DFT results

Crystal  Space group  Method  Result  measured
2H β-GaSe  -  hybrid DFT (HSE06)  calculated direct gap Eg^dir 1.88 eV  smallest direct gap 1.97 eV (powder, diffuse reflectance)
K3MoF6  Fm-3m  DFT (r2SCAN)  calculated direct gap Eg^dir 2.43 eV  -
Cd3Sb2  P21/m  hybrid DFT (HSE06)  calculated direct gap Eg^dir 0.33 eV  -
Mn2O3  R-3  hybrid DFT (HSE06)  calculated direct gap Eg^dir 2.55 eV; density 5.15 g/cc  Mn2O3 (bixbyite, Ia-3): density 5.027 g/cm³ (X-ray density from cell volume, diffraction); Mn2O3 (ζ, perovskite, P-1): band gap 0.45 eV (direct)
defect chalcopyrite HgAl2Se4  -  hybrid DFT (HSE06)  calculated direct gap Eg^dir 2.41 eV  -
SrClF  R-3m  HSE06+D3  calculated direct gap Eg^dir 6.91 eV; density 3.43 g/cc; formation energy ΔEcp relative to the most competing phases 144 meV atom⁻¹  -
TlCdCl3  Pnma  hybrid DFT (HSE06)  calculated direct gap Eg^dir 4.30 eV; calculated fundamental gap including spin–orbit effects 3.75 eV  -
Na2ZrSe3  C2/m  hybrid DFT (HSE06)  calculated direct gap Eg^dir 2.31 eV; density 4.31 g/cc  -